Calculated properties

| Compound | Symmetry | Case | Functional | Result | lab value |
|---|---|---|---|---|---|
| Ba13Ir2Zn4 | No. 71 | - | r²SCAN | calculated density 4.58 g/cm^3; cohesive energy 2.56 eV atom⁻¹; total DOS at the Fermi energy 0.70 per eV per atom | - |
| molybdenum (Mo) | - | (1 1 1) facet, film 7.2 angstroms in thickness | PET-MAD-S 1.6 (machine-learned potential) | E_surf 3.36 J/m2 | Mo (Im-3m): mean surface energy 1.96 J/m² (at melting point) |
| Sr2SiS4 | No. 11 | - | r²SCAN | V/N 24.6 Å³ per atom | - |
| antifluorite Li2Te | Fm-3m | at 3 GPa | GGA-PBE | V/N 20.9 Å³ per atom | Li2Te (Fm-3m) at ambient pressure: volume 22.93 Å³/atom (diffraction) |
| ZrTiSi | No. 139 | - | r²SCAN | calculated density 5.22 g/cm^3; energy above the lowest-energy combination of other phases 14 meV per atom; total DOS at the Fermi energy 0.50 per eV per atom | - |
| PtSnO2 | No. 166 | - | GGA-PBEsol | calculated density 9.908 g/cm^3; ⟨d_NN⟩ 2.062 angstrom; lattice parameter a 3.264 angstrom; c-axis length 18.84 angstrom; average distance from the Sn site to its 6 nearest neighbors 2.193 angstrom | - |
| RuCoNiGe6 | No. 156 | - | MACE-MPA-0 (machine-learned potential) | modulus of rigidity (Hill average) 30.90 GPa; Young's modulus (Voigt–Reuss–Hill average) 85.44 GPa; C11 155.3 GPa; C12 98.43 GPa; C13 103.7 GPa; C33 172.0 GPa | - |
| BaZn2O3 | No. 36 | - | r²SCAN | magnetization M 0.00 Bohr magnetons per atom | - |